First-principles data

In the lab, LaVO4 (P21/c) shows a linear thermal expansion coefficient of 9.74 10⁻⁶/K (303 to 1173 K, high-temperature powder XRD). r2SCAN meta-GGA gives monazite-type LaVO₄ a coefficient of thermal expansion (CTE) in the a direction at 300 K of 11.6 ×10⁻⁶ K⁻¹, a thermal expansion coefficient along the b axis at 300 K of 6.0 ×10⁻⁶ K⁻¹ and an αc(300 K) of 8.8 ×10⁻⁶ K⁻¹.

r2SCAN meta-GGA gives Gd3InO6 (R-3) a coefficient of thermal expansion (CTE) in the a direction at 300 K of 7.1 ×10⁻⁶ K⁻¹, a thermal expansion coefficient along the b axis at 300 K of 7.1 ×10⁻⁶ K⁻¹ and an αc(300 K) of 5.0 ×10⁻⁶ K⁻¹.

r2SCAN meta-GGA gives Mg2GeO4 (Pnma) a coefficient of thermal expansion (CTE) in the a direction at 300 K of 12.8 ×10⁻⁶ K⁻¹, a thermal expansion coefficient along the b axis at 300 K of 9.8 ×10⁻⁶ K⁻¹ and an αc(300 K) of 6.6 ×10⁻⁶ K⁻¹.